DFT results

(001) Pt5ZnP surface (P4/mmm, No. 123), half a plane of P termination above 2 Pt
functional: DFT (r2SCAN)
E_vac − E_F: 5.43 eV

(11-20) Mg2Pd4In3 surface (P-3m1, No. 164), 9.1 Å slab
functional: hybrid DFT (HSE06)
E_vac − E_F: 4.28 eV

(100) MnAsS4 surface (C2/m, No. 12), 2 S termination above MnAs
functional: r²SCAN+rVV10
E_vac − E_F: 5.72 eV

ZrIn2, (001) slab, slab thickness of about 14 Å
functional: DFT (r2SCAN)
E_vac − E_F: 3.84 eV

(001) RuAl8 surface (I4/mmm, No. 139), 7.8 Å slab
functional: HSE12s
E_vac − E_F: 4.44 eV

(110) CaAg surface (Cmcm, No. 63), Ag termination above Ca
functional: DFT (r2SCAN)
E_vac − E_F: 3.44 eV

delafossite CoPdO2 (R-3m), (0001) surface, ending in Pd over O
functional: r²SCAN+U
E_vac − E_F: 4.40 eV
experiment: work function = 7.8 eV (single crystal, (0001) face, scanning tunnelling microscopy)

(001) CaLa5Y6 surface (C2/m, No. 12), 3 Y termination above 3 La
functional: DFT (r2SCAN)
E_vac − E_F: 3.06 eV

(0001) YPt2Sn surface (P63/mmc, No. 194), Pt termination above Sn
functional: DFT (r2SCAN)
E_vac − E_F: 4.57 eV

MgCoGa (Imma), (121) surface
functional: DFT (r2SCAN)
E_vac − E_F: 4.18 eV

(100) La2Rh2CuGe3 surface (Amm2, No. 38), LaRhGe2 termination above LaRhCuGe
functional: DFT (r2SCAN)
E_vac − E_F: 3.87 eV

(11-20) Mo2CSi surface (P-6m2, No. 187), 5.9 Å slab
functional: HISS
E_vac − E_F: 4.00 eV

(100) OsSbS surface (P21/c, No. 14), S termination above Os
functional: DFT (r2SCAN)
E_vac − E_F: 4.88 eV

VSCl (C2/m, No. 12), ultrathin sheet, 2 layers thick
functional: rVV10
E_vac − E_F: 5.49 eV

Ca4Ag3Bi (R-3m), (10-11) surface, ending in Ca over Ag
functional: DFT (r2SCAN)
E_vac − E_F: 2.98 eV

(11-20) PdAg surface (P-6m2, No. 187), 8.4 Å slab
functional: BLYP
E_vac − E_F: 4.37 eV

(111) iron digermanide surface (Fm-3m, No. 225), Ge termination above Fe
functional: DFT (r2SCAN)
E_vac − E_F: 4.77 eV

W3B (R-3c), (11-20) surface
functional: DFT (r2SCAN)
E_vac − E_F: 4.34 eV

(102) MnFe6Co surface (P4/mmm, No. 123)
functional: DFT (r2SCAN)
E_vac − E_F: 4.22 eV

BaPtSi3 (I4mm), (001) surface, ending in Pt over 2 Si
functional: DFT (r2SCAN)
E_vac − E_F: 4.96 eV

(101) dinickel boride surface (I4/mcm, No. 140), without spin polarization
functional: DFT (r2SCAN)
E_vac − E_F: 4.89 eV

Hf (P63/mmc), (10-10) surface, ending in Hf over 2 Hf
functional: DFT (r2SCAN)
E_vac − E_F: 4.06 eV
experiment: Hf (Im-3m): work function = 3.53 eV (above the allotropic transition point)

(10-10) FeCo3Ni8 surface (P-31m, No. 162), 7.4 Å slab
functional: DFT (LDA)
E_vac − E_F: 4.34 eV

(100) fluorite-type PtSn2 surface (Fm-3m, No. 225), half a plane of Pt termination above 2 Sn
functional: DFT (r2SCAN)
E_vac − E_F: 4.69 eV